Simulation summary

crystal & symmetry & case & functional & remark & result & lab value \\
\hline
amorphous SiO2/largely crystalline HfO2 with an oxide layer of 50% Nb and 50% Zr, at 10.9×10¹⁴ cations/cm² & - & - & r2SCAN & a learned potential made the glass; this method failed its lab check & change in threshold voltage -0.252 V; thickness increase 4.464 Å; energy difference ΔE per cation relative to the parent oxide crystal 0.224 eV & - \\
ZnAlAsS & R3m, #160 & Si-for-Al substitution (Si$_{Al}$), defect formation energy minimized over growth conditions & r²SCAN with HSE06 band edges & - & energy of defect formation with the Fermi level at the gap centre 0.43 eV & - \\
α-SnS & Pnma, #62 & +1.2% biaxial strain parallel to (010) & PET-OMat-S (machine-learned potential) & - & lowest optical phonon frequency at Γ (imaginary shown as negative) 28.46 1/cm; Tr(κ$_{L}$)/3 at 300 K 1.699 W m⁻¹ K⁻¹; orientation-averaged phonon thermal conductivity at 300 K for isotopically pure material 1.726 W m⁻¹ K⁻¹ & unstrained SnS (Pnma): thermal conductivity 1.918 W/(m K) (polycrystal, 99% dense, 323 K, total conductivity from thermal diffusivity) \\
Co$_{2}$PdFe$_{4}$ & I4mm, #107 & +0.8% biaxial strain parallel to (110) & EAM (force field) & - & V/N 12.0 Å^3/atom & - \\
NaBC & P6$_{3}$/mmc, #194 & - & r2SCAN & doubtful & hole effective mass (harmonic mean over directions) 0.533 m₀ & - \\
Y3Cu2Ga9 & C2/m & Al substituting for Ga (6-fold site), 1 in 18 & r²SCAN+D3(BJ)-ATM & doubtful: the cells may differ in a second way, such as a distortion that only some of them made, so their differences needn't come from the stated change & N(E) within ~0.4 eV of E$_{F}$ 0.300 states/eV per atom & - \\
Sm$_{4}$MgRh & F$\bar{4}$3m, #216 & - & r2SCAN & - & volume-normalised absorption cross-section of a small spherical particle in water over 400–700 nm 16 μm²/μm³; volume-normalised absorption cross-section of a small spherical particle in water over 700–1350 nm 5.4 μm²/μm³ & - \\
(1 1 0)-oriented CoNi$_{3}$Ge$_{8}$ surface & Pm$\bar{3}$m, #221 & non-spin-polarized & RPBE & - & surface energy 0.70 J/m^2 & - \\
C18H34N4O10U & P-1 & - & r²SCAN+rVV10 & - & n(N 2p) per atom summed over filled states 2.6; DOS-weighted average of E − E$_{VBM}$ over occupied N 2p states -6.05 eV; n(H 1s) per atom summed over filled states 0.7; DOS-weighted average of E − E$_{VBM}$ over occupied H 1s states -4.40 eV; n(U 6d) per atom summed over filled states 1.7; DOS-weighted average of E − E$_{VBM}$ over occupied U 6d states -4.06 eV & - \\
monoclinic HfO$_{2}$ & - & Al-for-Hf substitution complexed with a Ca-for-Hf substitution (Al$_{Hf}$–Ca$_{Hf}$) & PBE0 & the host may rearrange around Al_Hf–Ca_Hf(-1) & (-3/-1) level relative to the valence band maximum 2.29 eV & - \\
BaCa(SO$_{4}$)$_{2}$ & P$\bar{3}$m1, #164 & - & r2SCAN & - & magnitude of C$_{Q}$(Ca) 2.24 MHz; highest NQR transition frequency for Ca 0.481 MHz; main component V$_{zz}$ of the EFG tensor at S -0.99 ×10²¹ V/m²; electric field gradient asymmetry η at the sulfur nucleus 0.00; magnitude of C$_{Q}$(S) 1.66 MHz; highest NQR transition frequency for S 0.829 MHz & - \\
Pd4Pt2Sn & C2/m & - & r2SCAN & - & hyperbolic window width 0.00 eV; mean imaginary part of the interband dielectric function from 800 to 2500 nm 68 & - \\
Li$_{5}$ReN$_{4}$ & Pmmn, #59 & calculated at 300 K & r2SCAN & - & ω at 50% κ$_{ph}$ accumulation (100 nm grains) 79 1/cm; ω at 90% κ$_{ph}$ accumulation (100 nm grains) 245 1/cm & - \\
InGa$_{3}$P$_{3}$As & R3m, #160 & -1.5% biaxial strain parallel to (0001) & PBEsol & - & lowest optical phonon frequency at Γ (imaginary shown as negative) 40.43 1/cm & - \\
IrB & P63/mmc & - & r2SCAN & metallic, and in good metals electrons carry most of the heat & κ$_{el}$ at 300 K from the Wiedemann–Franz relation 96 W m⁻¹ K⁻¹; K/G 2.46; speed of longitudinal sound waves 5.65 km/s; shear sound velocity 2.90 km/s; Debye velocity 3.25 km/s; θ$_{D}$ 443 K; κ$_{L}$,min 1.3 W m⁻¹ K⁻¹ & - \\
K$_{3}$WO(SH)S$_{3}$ & Pmn2$_{1}$, #31 & - & r²SCAN+rVV10 and r²SCAN & - & second-order elastic constant C$_{44}$ 10.7 GPa; second-order elastic constant C$_{55}$ 13.4 GPa; second-order elastic constant C$_{66}$ 11.6 GPa & - \\
Rb$_{2}$Mo(O$_{2}$)$_{4}$ & P2$_{1}$/c, #14 & - & r2SCAN & - & E$_{form}$ -1.18 eV atom⁻¹ & - \\
K$_{2}$IrF$_{6}$ & P$\bar{3}$m1, #164 & - & r2SCAN & - & N(E) within ~0.2 eV of E$_{F}$ 0.801 states/eV per atom; electron spin polarization in an energy window around E$_{F}$ -99.97 %; largest local spin magnetic moment μ$_{spin}$ 0.710 μ_B & - \\
wulfenite (PbMoO4) & I41/a & - & AM05 & - & elastic modulus C$_{33}$ 89.4 GPa; elastic modulus C$_{44}$ 24.0 GPa; elastic modulus C$_{66}$ 35.8 GPa & C33 92 GPa (wulfenite, 298 K), C44 26.4 GPa (wulfenite, single crystal, 298 K), C66 33.7 GPa (single crystal) \\
Y2Sn & P4/nmm & - & PBEsol & - & V/N 27.9 Å^3/atom & - \\
Y$_{2}$(CO$_{3}$)$_{3}$ & I2$_{1}$3, #199 & O self-interstitial (O$_{i}$) & r²SCAN with HSE06 band edges & - & (+1/+2) level relative to the valence band maximum 0.30 eV; (+1/+2) level's depth below the conduction band minimum 7.43 eV; (0/+1) level relative to the valence band maximum 1.81 eV; (0/+1) level's depth below the conduction band minimum 5.92 eV & - \\
CrC$_{2}$ & P6/mmm, #191 & constrained to the CrB$_{2}$ lattice & PBEsol & - & lowest optical phonon frequency at Γ (imaginary shown as negative) -473.3 1/cm & - \\
YMgPt$_{2}$Ga$_{4}$ & Amm2, #38 & - & r2SCAN & - & main component V$_{zz}$ of the EFG tensor at Y 8.88 ×10²¹ V/m²; electric field gradient asymmetry η at the yttrium nucleus 0.94; main component V$_{zz}$ of the EFG tensor at Mg -1.35 ×10²¹ V/m²; electric field gradient asymmetry η at the magnesium nucleus 0.95; magnitude of C$_{Q}$(Mg) 6.50 MHz; highest NQR transition frequency for Mg 1.73 MHz & - \\
Ca$_{7}$SnN$_{6}$ & Ibam, #72 & calculated at 600 K & r2SCAN & - & phonon thermal conductivity (κ$_{ph}$) 1.7 W m⁻¹ K⁻¹; phonon thermal conductivity of the isotopically pure crystal 1.7 W m⁻¹ K⁻¹; κ$_{lat}$ (grain size 100 nm) 1.6 W m⁻¹ K⁻¹; phonon thermal diffusivity 0.75 mm²/s; constant-volume volumetric heat capacity ρc_v 2.34 MJ/(m³ K); heat-capacity-weighted anharmonic linewidth-to-frequency ratio in percent 7.5 & - \\